First-principles data

Compound & Symmetry & Case & Functional & Remark & Result & expt. \\
\hline
YP & Fm-3m & - & PBE & - & average volume per atom 22.8 Å³/atom & volume = 22.69 Å³/atom (diffraction) \\
ScNbSb & Cmcm, no. 63 & - & r2SCAN+rVV10 & - & mass per unit volume 6.59 g/cm3; E$_{coh}$ 5.30 eV atom⁻¹; total density of states (TDOS) at E$_F$ 0.542 per eV per atom & - \\
PtS & P42/mmc & at 4 GPa & PBEsol & - & minimum optical phonon frequency ω$_{min}$ at the Γ point (imaginary modes negative) 108.4 1/cm & - \\
WBe4C3 & P63/mmc & - & r2SCAN+rVV10 & - & average volume per atom 7.5 Å³/atom & - \\
C (carbon) & R-3m, no. 166 & 2D sheet, thickness of 3 layers & LDA & - & energy of cleavage 0.11 J m-2 & - \\
Hg$_2$GeO$_4$ & Fddd, no. 70 & - & r2SCAN & - & total magnetic moment per atom 0.00 Bohr magnetons per atom & - \\
Na$_4$Fe$_2$ZnAs$_4$ & I-42m, no. 121 & - & a study of an altermagnet's splitting in HSE06 (with r2SCAN+rVV10's k-mesh correction) & from a coarse k-mesh & average altermagnetic spin splitting (HSE06) 0.126 eV & - \\
CsAu (cesium auride) & Pm-3m, no. 221 & - & PBEsol & - & calculated E$_g$^dir 1.301 eV & - \\
Na$_6$Si$_2$O$_7$ (sodium pyrosilicate) & P1, no. 1 & - & HSE06 & - & calculated bandgap energy 5.14 eV & - \\
BeWO$_4$ (beryllium tungstate) & P2/c, no. 13 & - & r2SCAN & - & mass per unit volume 6.78 g/cm3; formation energy ΔE$_{cp}$ relative to the most competing phases 138 meV/atom; E$_{coh}$ 6.25 eV atom⁻¹ & - \\
CsNi$_3$TlSe$_2$ & R-3m, no. 166 & - & r2SCAN & - & calculated bandgap energy 0.00 eV & - \\
gamma titanium aluminide & - & at a pressure of 20 GPa & WC & - & density of states within about 0.2 eV of the Fermi energy 0.833 states/eV per atom; ⟨v$_F$⟩ 3.975 10⁵ m/s; direction-averaged ω$_p$ 5.442 eV; ω$_p$ (basal plane) 5.604 eV; c-axis Drude plasma frequency 5.100 eV; direction-averaged ρλ 7.688 10⁻¹⁶ Ω m² & - \\